{"compound": "1T-tin(IV) selenide", "system": "temperature: 300", "method": "Boltzmann equation in r²SCAN+rVV10", "κ_l,avg (300 K, phonon BTE, r2SCAN) [W/m·K]": 6.99, "minimum principal component of κ_ph(300 K) from the BTE at the r²SCAN level [W/m·K]": 1.51, "ratio of maximum to minimum directional lattice thermal conductivity at 300 K from the Boltzmann transport equation with the r2SCAN functional": 6.45, "average phonon linewidth-to-frequency ratio at 300 K from the Boltzmann transport equation with r2SCAN [%]": 1.54, "ratio of coherence conductivity κ_c to total lattice thermal conductivity κ_L at 300 K (BTE with the r2SCAN functional) [%]": 1.07, "expt.": "thermal conductivity = 0.9 W/(m K) (single crystal, along c, 300 K, laser flash)"}
{"compound": "HfSnO4", "space_group": "Cmmm, no. 65", "system": "temperature: 300, grain: 20", "method": "Boltzmann equation in r²SCAN", "κ_l,avg (300 K, phonon BTE, r2SCAN) [W/m·K]": 32.90, "minimum principal component of κ_ph(300 K) from the BTE at the r²SCAN level [W/m·K]": 25.27, "ratio of maximum to minimum directional lattice thermal conductivity at 300 K from the Boltzmann transport equation with the r2SCAN functional": 1.84, "average phonon linewidth-to-frequency ratio at 300 K from the Boltzmann transport equation with r2SCAN [%]": 1.04, "ratio of coherence conductivity κ_c to total lattice thermal conductivity κ_L at 300 K (BTE with the r2SCAN functional) [%]": 0.95, "average lattice thermal conductivity at 300 K for a grain size of 20 nm (r2SCAN) [W/m·K]": 9.6}
{"compound": "wurtzite gallium(III) phosphide", "system": "temperature: 300", "method": "Boltzmann equation in r²SCAN", "κ_l,avg (300 K, phonon BTE, r2SCAN) [W/m·K]": 108.89, "minimum principal component of κ_ph(300 K) from the BTE at the r²SCAN level [W/m·K]": 103.73, "ratio of maximum to minimum directional lattice thermal conductivity at 300 K from the Boltzmann transport equation with the r2SCAN functional": 1.07, "average phonon linewidth-to-frequency ratio at 300 K from the Boltzmann transport equation with r2SCAN [%]": 0.58, "ratio of coherence conductivity κ_c to total lattice thermal conductivity κ_L at 300 K (BTE with the r2SCAN functional) [%]": 0.04, "expt.": "GaP (F-43m): thermal conductivity = 110 W/(m K) (300 K)"}
{"compound": "Si3N4", "space_group": "P2/m", "system": "temperature: 300", "method": "Boltzmann equation in r²SCAN", "κ_l,avg (300 K, phonon BTE, r2SCAN) [W/m·K]": 171.20, "minimum over directions of the r2SCAN lattice thermal conductivity (LTC) at 300 K [W/m·K]": 99.9, "κ_ph anisotropy (most conductive over least conductive direction) at T = 300 K in r2SCAN": 2.7, "mean fractional phonon linewidth ⟨Γ/ω⟩ at T = 300 K from r²SCAN [%]": 0.2, "ratio of coherence conductivity κ_c to total lattice thermal conductivity κ_L at 300 K (BTE with the r2SCAN functional) [%]": 0.09, "expt.": "Si3N4 (phase not stated): thermal conductivity = 30 W/(m K) (dense ceramic)"}
{"compound": "Ge2ON2", "space_group": "Cmc2_1, no. 36", "system": "temperature: 300, grain: 20", "method": "Boltzmann equation in r²SCAN", "κ_l,avg (300 K, phonon BTE, r2SCAN) [W/m·K]": 42.17, "minimum principal component of κ_ph(300 K) from the BTE at the r²SCAN level [W/m·K]": 31.50, "ratio of maximum to minimum directional lattice thermal conductivity at 300 K from the Boltzmann transport equation with the r2SCAN functional": 1.58, "average phonon linewidth-to-frequency ratio at 300 K from the Boltzmann transport equation with r2SCAN [%]": 0.63, "ratio of coherence conductivity κ_c to total lattice thermal conductivity κ_L at 300 K (BTE with the r2SCAN functional) [%]": 0.43, "average lattice thermal conductivity at 300 K for a grain size of 20 nm (r2SCAN) [W/m·K]": 7.54}
{"compound": "SrCaLaBiO6", "space_group": "P2_1, no. 4", "system": "temperature: 300", "method": "Boltzmann equation in r²SCAN", "κ_l,avg (300 K, phonon BTE, r2SCAN) [W/m·K]": 2.00, "minimum over directions of the r2SCAN lattice thermal conductivity (LTC) at 300 K [W/m·K]": 1.96, "κ_ph anisotropy (most conductive over least conductive direction) at T = 300 K in r2SCAN": 1.05, "mean fractional phonon linewidth ⟨Γ/ω⟩ at T = 300 K from r²SCAN [%]": 3.7, "ratio of coherence conductivity κ_c to total lattice thermal conductivity κ_L at 300 K (BTE with the r2SCAN functional) [%]": 19.36}
{"compound": "BSeCl", "space_group": "P6_3mc, no. 186", "system": "temperature: 300, grain: 20", "method": "Boltzmann equation in r²SCAN+rVV10", "κ_l,avg (300 K, phonon BTE, r2SCAN) [W/m·K]": 17.87, "minimum principal component of κ_ph(300 K) from the BTE at the r²SCAN level [W/m·K]": 1.61, "ratio of maximum to minimum directional lattice thermal conductivity at 300 K from the Boltzmann transport equation with the r2SCAN functional": 16.19, "average phonon linewidth-to-frequency ratio at 300 K from the Boltzmann transport equation with r2SCAN [%]": 0.88, "ratio of coherence conductivity κ_c to total lattice thermal conductivity κ_L at 300 K (BTE with the r2SCAN functional) [%]": 0.25, "average lattice thermal conductivity at 300 K for a grain size of 20 nm (BTE, r2SCAN) [W/m·K]": 6.19}